Calculated properties

Crystal & Space group & Case & Method & Remark & Average volume per atom [A^3/atom] & measured \\
\hline
ZrNi5Al4 & P4/mmm & - & PBEsol & - & 12.5 & - \\
WMoCo2 & Cmmm & - & r2SCAN & - & 12.8 & - \\
TaNi2Ir & P4/mmm & - & r2SCAN & - & 13.1 & - \\
Li3PO4 & P-43m & - & HSE06 & - & 15.3 & Li3PO4 (Pnma): volume = 9.89 Å³/atom (diffraction) \\
C16H12Mn3N2O16 & P-1 & - & r²SCAN+rVV10 & - & 9.6 & - \\
C6H6AlIO2 & P-1 & P = 2 GPa & SevenNet-0+D3(BJ) (machine-learned potential) & - & 10.3 & - \\
TiCo2Al2 & I4/mmm & P = 6 GPa & r2SCAN & doubtful & 12.8 & - \\
PdNiSn2 & P4mm & biaxial ε_∥ = +1.5%, (001) plane & PET-OMat-S (machine-learned potential) & - & 18.7 & - \\
Ba3Co2O6 & I4/mmm & - & r2SCAN & - & 15.0 & - \\
CsHgN3O6 & R3 & - & PBEsol & - & 15.4 & - \\
GaAl3PSb3 & Cm & - & PBEsol & - & 26.6 & - \\
CsPbTlCl6 & P312 & biaxial ε_∥ = -1%, (11-20) plane & PBEsol & - & 36.7 & - \\